DFT results

[r2SCAN+U] Ba2ThPuO6 [C2/m]: heat of formation = -3.54 eV per atom
[r2SCAN+U] Mn₃MgCuO₈ [Cm, monoclinic]: heat of formation = -1.83 eV per atom
[DFT (PBEsol)] ScLuRb₂S₄ [P2/m, monoclinic]: heat of formation = -1.83 eV per atom
[HSE06+D3] KBO2 [R-3c]: heat of formation = -2.44 eV per atom [lab value: formation enthalpy -981.6 kJ/mol (298.15 K)]
[DFT (r2SCAN)] GaTiCo₂ [P4/mmm, tetragonal]: heat of formation = -0.38 eV per atom [lab value: GaTiCo2 (Fm-3m): formation enthalpy -217 kJ/mol, or -0.562 eV per atom (at 298 K, by direct synthesis calorimetry)]
[DFT (PBEsol)] ZnAu₂Ge [Fm3̄m, cubic]: heat of formation = 0.02 eV per atom
[DFT (r2SCAN)] OsTm₂B₆ [Pbam, orthorhombic]: heat of formation = -0.79 eV per atom
[DFT (PBE)] NiPS3 [C2/m]: heat of formation = -0.25 eV per atom